{"formula": "GdVO4", "sg": "I41/amd", "xc": "PBE+D3", "elastic constant C33 [GPa]": 291, "elastic constant C44 [GPa]": 42.4, "elastic constant C66 [GPa]": 13.4}
{"formula": "Pt2Tl3", "sg": "P-3m1, #164", "xc": "HSE12s", "elastic constant C33 [GPa]": 177.8, "elastic constant C44 [GPa]": 27.01, "Poisson's ratio (Hill average)": 0.401, "longitudinal speed of sound in a polycrystal [km/s]": 2.757, "transverse speed of sound in a polycrystal [km/s]": 1.120, "elastic Debye temperature [K]": 134.7}
{"formula": "TaWCSe2", "sg": "P3m1, #156", "xc": "rVV10", "elastic constant C33 [GPa]": 76.23, "elastic constant C44 [GPa]": 20.47, "Poisson's ratio (Hill average)": 0.256}
{"formula": "O'3-NaNiO2", "sg": "C2/m, #12", "xc": "revTPSS", "elastic constant C33 [GPa]": 197, "elastic constant C44 [GPa]": 66.4, "elastic constant C66 [GPa]": 79.2}
{"formula": "CaB6", "sg": "Pm-3m, #221", "xc": "rev-vdW-DF2", "elastic constant C33 [GPa]": 440, "elastic constant C44 [GPa]": 39.7, "elastic constant C66 [GPa]": 39.7}
{"formula": "FeAl2O4 spinel", "measured": "C44 = 133.5 GPa (single crystal, MHz ultrasonics)", "xc": "AM05", "elastic constant C33 [GPa]": 266, "elastic constant C44 [GPa]": 104, "elastic constant C66 [GPa]": 104}
{"formula": "Ca6SiGeO2", "sg": "P4/mmm", "xc": "HISS", "elastic constant C33 [GPa]": 143.5, "elastic constant C44 [GPa]": 57.61, "Poisson's ratio (Hill average)": 0.161, "longitudinal speed of sound in a polycrystal [km/s]": 6.926, "transverse speed of sound in a polycrystal [km/s]": 4.404, "elastic Debye temperature [K]": 524.4}
{"formula": "bixbyite In2O3", "xc": "vdW-DF2", "elastic constant C33 [GPa]": 200, "elastic constant C44 [GPa]": 51.6, "elastic constant C66 [GPa]": 51.6}
{"formula": "bcc Fe", "sg": "Im-3m", "measured": "C44 = 118 GPa (bcc, single crystal, 298 K)", "xc": "revPBE", "elastic constant C33 [GPa]": 260, "elastic constant C44 [GPa]": 90.2, "elastic constant C66 [GPa]": 90.2}
{"formula": "apatite Ca5(PO4)3F", "measured": "C33 = 185 GPa (fluorapatite, single crystal, 298 K, natural Durango crystal, adiabatic, ultrasonic pulse superposition), C44 = 44.3 GPa (apatite), C66 = 49.5 GPa (fluorapatite, sonic velocity)", "xc": "AM05", "elastic constant C33 [GPa]": 173, "elastic constant C44 [GPa]": 32.3, "elastic constant C66 [GPa]": 47.0}
{"formula": "K4WO5", "sg": "I4, #79", "xc": "GGA-PBEsol", "elastic constant C33 [GPa]": 41.44, "elastic constant C44 [GPa]": 21.50, "Poisson's ratio (Hill average)": 0.317, "longitudinal speed of sound in a polycrystal [km/s]": 3.325, "transverse speed of sound in a polycrystal [km/s]": 1.720, "elastic Debye temperature [K]": 221.0}